formula	symmetry	system	method	remark	result	lab value
O13 V6	C2/m, #12	-	revPBE+D3	-	volume 11.5 Å³/atom	volume 11.49 Å³/atom (diffraction)
LaOCl(001)/Nb(110)	-	-	r2SCAN+rVV10	this method missed its lab check	static permittivity of the film along the normal 10.5	-
Ce1 Li1 O1 Sb1	P4/nmm, #129	-	DFT (r2SCAN)	-	states at the Fermi level per eV per atom of its element (Ce 5d) 0.096; states at the Fermi level per eV per atom of its element (Ce 4f) 1.52; states at the Fermi level per eV per atom of its element (Sb 5s) 0.019; states at the Fermi level per eV per atom of its element (Sb 5p) 0.59; states at the Fermi level per eV per atom of its element (O 2p) 0.046	-
TlCa2MnCl8	P2/m	-	r2SCAN+U+rVV10 shifted to the HSE06 gap	-	refractive index at long wavelengths 2.11; electronic permittivity 4.46; refractive index at 589 nm 1.91; birefringence at long wavelengths 0.611; birefringence at 589 nm 0.505; onset of direct absorption at 1 per μm 1.00 eV	-
K6YbBr8	Fm-3m	-	hybrid DFT (HSE06)	-	computed least direct gap 2.78 eV; computed band gap with spin-orbit coupling 2.14 eV; computed least direct gap with spin-orbit coupling 2.14 eV	-
C11H10O4	P-1	-	r2SCAN+rVV10	-	electron mass (at 13° from c) 11 m_e; electron mass (at 22° from a) 22 m_e	-
Sc2NiCu	P4/mmm	-	DFT (r2SCAN)	-	states at the Fermi level 0.71 per eV per atom	-
Ga20 Pt11 U4	C2/m, #12	-	DFT (r2SCAN)	-	states at Fermi level with spin-orbit coupling 0.46 per eV per atom	-
Ca3V2O8	C2/m	Sn substituting for V, 1 in 8	DFT (PBEsol)	-	net spin moment of the cell 1 μB; largest spin moment on one atom 0.477 μB	-
A-type Ce<sub>2</sub>O<sub>3</sub>	-	-	r2SCAN+U	-	volume 15.9 Å³/atom	Ce2O3 (P321): volume 15.80 Å³/atom (diffraction)
K2NiF4-type Ca<sub>2</sub>SiO<sub>4</sub>	-	+2% biaxial strain in the (100) plane, other dimensions held	r2SCAN+D4	-	lowest optical phonon at the zone centre (negative if imaginary) 187.8 cm⁻¹; mean electronic relative permittivity 3.495; long-wavelength refractive index (mean over directions) 1.869	unstrained Ca2SiO4 (larnite): refractive index 1.715 (at 589 nm, single tabulated value)
O9 P2 Ti2	C2/m, #12	-	DFT (r2SCAN)	-	electronic permittivity by r2SCAN 4.21	-